DFT results

1. RbLiZnH₄ [P2₁/m, No. 11]: r2SCAN average electron effective mass 0.91 mₑ
2. Sr₂Pt₄Sn₃Bi [P-4m2, No. 115]: r2SCAN Sr-site Vzz -1.05 ×10²¹ V/m², EFG asymmetry parameter η at the Sr site 0.88, magnitude of e²qQ/h at the Sr site 7.73 MHz, max. NQR freq. (Sr) 1.20 MHz, Bi-site Vzz -33.7 ×10²¹ V/m², EFG asymmetry parameter η at the Bi site 0.00
3. Ba₃Al₂Sn₂ [Immm, No. 71]: r2SCAN phonon energy at 50% accumulation of the 77 K electrical resistivity 11 meV
4. RbBiSb [C2/m, No. 12]: r2SCAN atomic volume 43.4 A^3/atom
5. CaMnAlIn₂ [P4/mmm, No. 123], on the lattice of BaMnAlIn2: HSE06 (remark: doubtful) net magnetic moment μ 0.45 μ_B/atom
6. AcPdPt₂Ga₂ [P-3m1, No. 164]: r2SCAN interband contribution to ε2 at 0.5 eV 77, interband contribution to ε2 at 0.75 eV 53, interband contribution to ε2 at 1 eV 37, interband contribution to ε2 at 1.25 eV 26, interband contribution to ε2 at 1.5 eV 21, interband contribution to ε2 at 2 eV 15
7. Pb3CdSe4 [R-3m]: r2SCAN+rVV10 shifted to the HSE06 gap calculated optical absorption onset relative to Eg 0.68 eV, absorption threshold for vertical transitions at α = 10 μm⁻¹ 1.96 eV, linear absorption coefficient (direct transitions, 589 nm) 21 per μm, theoretical maximum power conversion efficiency of a 0.5 μm thick solar cell from direct absorption 19.0 %
8. B2 CoGa, at 15 GPa: WC atomic volume 11.0 A^3/atom; vs experimental value: CoGa (Pm-3m) at ambient pressure: volume 11.98 Å³/atom (diffraction)
9. MoFe₂ [Fd-3m, No. 227]: r2SCAN free-carrier plasma frequency 4.21 eV, Fermi velocity vF (rms) 2.89 ×10⁵ m/s, ρ0 × λ 8.89 ×10⁻¹⁶ Ω m², spin polarisation of the current 25 %
10. Ru₇Al [Fm-3m, No. 225]: r2SCAN lowest optical-branch frequency at the BZ center (negative for an imaginary mode) 36.39 1/cm
11. cubic LaAlO₃: HSE06 ion-clamped dielectric constant 4.22, index of refraction 2.05, birefringence 0.000, sub-bandgap reflectance 0.119, αel 6.71 Å³ per formula unit; vs experimental value: LaAlO3 (R-3c): refractive index 2 (at 1240 nm, spectroscopic ellipsometry); LaAlO3 (phase not stated): electronic permittivity 4
12. C10H18Cl4N4O2W [C2/c]: r2SCAN+rVV10 C 2p orbital occupancy per atom 2.8, centroid of the occupied C 2p PDOS (E_VBM = 0) -5.96 eV, O 2p orbital occupancy per atom 4.2, centroid of the occupied O 2p PDOS (E_VBM = 0) -4.73 eV, Cl 3p orbital occupancy per atom 5.4, centroid of the occupied Cl 3p PDOS (E_VBM = 0) -3.52 eV